DFT results

r²SCAN+U gives Cr3O4 (No. 71) a density of 5.03 g/cm³ and a states at Fermi level of 0.575 per eV per atom. PBE gives TmAu2 (No. 139) a shear modulus of 41.9 GPa and a Young's modulus of 111 GPa. r²SCAN gives Ba3MgGa5 (R32) a formation energy of -0.46 eV per atom. r²SCAN+rVV10 gives LiBa2SrN (Cmcm) a density of 3.34 g/cm³ and a cohesive energy of 2.96 eV/atom. r²SCAN+U gives CoPO4 (No. 152) a largest atomic moment of 2.92 μB, a magnetisation of 0.00 T and a lead of parallel spins over the best other order of -13 meV per magnetic atom. In experiments on CoPO4 (Pnma), the ordered moment is 3.1 μB (for Co, neutron powder diffraction). TPSS predicts that TaNbC2 (P4/mmm) has a density of states within about 0.2 eV of the Fermi level of 0.335 states/eV per atom and a mean Fermi velocity of 8.582 10⁵ m/s. PBE+D3(BJ) gives 3C-SiC (uniaxial strain ε = -0.8% along [110]) a hole mass (harmonic mean over directions) of 0.501 m_e, an energy relative to the unstrained cell of 1.024 meV/atom and a uniaxial stress, positive in tension of -3.803 GPa. Experiment gives unstrained SiC (3C, F-43m) a hole mass of 0.45 m_e. GLLB-SC gives CaPdBr6 (No. 148) a computed smallest direct gap of 1.573 eV. PBE gives HoNb2Ru4Ge2 (P4/mmm) a density of 9.59 g/cm³ and a states at Fermi level of 0.49 per eV per atom. HSE06@PBE predicts that alumotantite (AlTaO4) (under biaxial strain of -3% in the (100) plane, other dimensions fixed) has a computed smallest direct gap of 5.561 eV. r²SCAN predicts that Sr2IrSi3 (No. 191) has a formation energy of -0.64 eV per atom. r²SCAN predicts that CeMgOs2B8 (No. 38) has a magnetic moment of 0.00 μB per atom.